formula	symmetry	system	theory	remark	result	measured
BaCoAuP	P4/nmm	(100) surface, 3.8 Å film	HSE06	-	WF 4.12 eV	-
Rh2Al	Pnma	-	r2SCAN	-	PDOS(E_F) of rhodium 4d orbitals per eV per atom of Rh 0.73; PDOS(E_F) of aluminum 3p orbitals per eV per atom of Al 0.12	-
K₄Ca₃LaMn₈Sn₄Sb₄	No. 99	-	r2SCAN	-	formation energy per atom -0.54 eV/atom	-
Mg₂Ga	No. 63	-	r2SCAN	-	formation energy per atom -0.08 eV/atom	Mg2Ga (P-62c): formation enthalpy -0.12126 eV/atom (referred to solid Mg and solid Ga)
Al₄P₂AsSb	No. 38	-1.5% biaxial strain in the (001) plane	r2SCAN	without LO-TO splitting	ω_max(Γ) 428 cm-1	-
zinc-blende BeSe	No. 216	-	r²SCAN, harmonic	-	r2SCAN-calculated lowest optical vibrational frequency at Γ (minus sign for imaginary modes) 496 cm-1; r2SCAN wavenumber of the highest optical mode at Γ excluding the non-analytical term 496 cm-1; r2SCAN minimum phonon frequency ω_min over cell-doubling modes (< 0 if imaginary) 104 cm-1; most negative vibrational frequency with the r2SCAN meta-GGA (0 if all frequencies are real) 0 cm-1; highest frequency in the r²SCAN phonon dispersion 611 cm-1; average phonon frequency (r2SCAN) 326 cm-1	BeSe (F-43m): highest zone-centre phonon 501 cm⁻¹ (film, Raman scattering)
BaSbSe2F	P4/nmm	-	r²SCAN+rVV10 shifted to the HSE06 gap	-	RI at 589 nm (polarization ⊥ c) 2.97; n (E ∥ c, λ = 589 nm) 2.83	-
Cr₃H₉S₂O₁₅	No. 1	-	HSE06	-	calculated bandgap 4.85 eV	-
MnFe₂AlC	No. 12	-	r2SCAN	-	largest magnetic moment from the spin density integrated over an atomic sphere 2.61 μ_B	-
La₆CN₂F₃	No. 12	-	r2SCAN	-	energy width ΔE of the hyperbolic window 0.00 eV; avg. Im ε_inter for λ from 800 to 2500 nm 23	-
FeP₃O₇	No. 20	-	PBEsol	not the ground state; doubtful	atomic volume 10.0 Å³ per atom	-
CaSi₇N₁₀	No. 7	p-type carriers	r²SCAN+SOC	-	S (600 K, doping 1e+18 cm⁻³) 761 uV/K; S (600 K, doping 1e+19 cm⁻³) 562 uV/K; S (600 K, doping 1e+20 cm⁻³) 365 uV/K; S (600 K, doping 1e+21 cm⁻³) 172 uV/K	-
Na3AgNp3S8	R-3m	-	r2SCAN	-	net magnetization 0.00 μ_B/atom	-
cubic ScPt(110) grown on orthorhombic platinum silicide (101)	-	-	r²SCAN+rVV10	-	interfacial work of separation 2.96 J/m2; shortest distance across the interface 2.55 Å; contact potential -1.39 eV	-
Ni3PtO	Pm-3m	-	r2SCAN	-	size of the spin moment per platinum atom with spin-orbit interaction included 0.18 μ_B; total m_s (with SOC) 1.23 μB per formula unit	-
Ta5Mo4Ir	P4/mmm	-	r2SCAN	-	bare intraband plasma frequency ħω_p 5.00 eV; smallest principal value of unscreened ħω_p 4.14 eV; lowest plasmon energy 15.49 eV; LSPR quality factor −ε′/ε″ (λ = 633 nm) 0.16; solar absorptance of an opaque sample 35 %; T_vis of a 10 nm film 20 %	-
Mg₅Ni₈O₁₃	No. 143	temperature: 300	Boltzmann equation in PET-OMat, on a structure that the potential relaxed and DFT didn't	-	phonon ⟨Γ/ω⟩ at 300 K (MLIP, BTE) 1.48 %; Γ_4ph/Γ_total of heat-carrying modes (300 K, BTE, ML potential) 4.2 %; phonon MFP at 50% of cumulative κ_L at 300 K from the Boltzmann transport equation with an MLIP 78.3 nm	-
chalcopyrite CaGeN₂(101) grown on hexagonal beryllium oxide (101̄0)	-	-	r²SCAN+rVV10	-	interfacial work of separation 1.53 J/m2; shortest distance across the interface 1.60 Å; interface dipole barrier -1.22 eV	-
paraelectric LiTaO₃	-	-	r2SCAN	-	shear modulus G 112 GPa; modulus of elasticity in tension 273 GPa; Poisson's ratio 0.22; crystallographic density D_x 7.39 g cm⁻³; bulk modulus (K) 165 GPa; universal anisotropy index A^U 0.44	LiTaO3 (3m, R3c): density 7.45 g/cm³ (single crystal); LiTaO3 (R3c): Young's modulus 200 GPa (approximate value); LiTaO3 (trigonal, R3c): shear modulus 92.02 GPa (298 K, Hill average of single-crystal elastic constants), Poisson's ratio 0.207 (298 K, Hill average of single-crystal elastic constants), bulk modulus 126.36 GPa (298 K, adiabatic, Hill average of single-crystal elastic constants)
NaZnPO₄	No. 14	-	r2SCAN	-	high-frequency dielectric constant 2.41; vibrational part of the static dielectric constant 2.95; real part of the refractive index 1.55; birefringence 0.010; electronic zero-frequency reflectivity R(0) 0.047; α_e 7.27 Å³ per formula unit	-
Ti6Ir2N	C2/m	-	r2SCAN	-	interband imaginary permittivity ε″ at 3 eV 16; interband imaginary permittivity ε″ at 5 eV 9.0	-
BaSrZnAs2	Cmc21	-	r²SCAN+rVV10	-	shear modulus G 26.7 GPa; modulus of elasticity in tension 66.9 GPa; Poisson's ratio 0.25; crystallographic density D_x 5.15 g cm⁻³; bulk modulus (K) 43.8 GPa; universal anisotropy index A^U 0.70	-
NbTeI₃	No. 13	temperature: 600, bands: hse06, carriers: electrons, doping: 19	r²SCAN's bands fitted to HSE06's (with spin-orbit coupling)	-	bandgap of the input band structure (HSE06 with SOC) 1.19 eV	-
Eu₃Ta₂N₆	No. 139	-	r2SCAN	-	worst-axis ρ_0λ 169 ×10⁻¹⁶ Ω m²; spin polarization of the current 100 %	-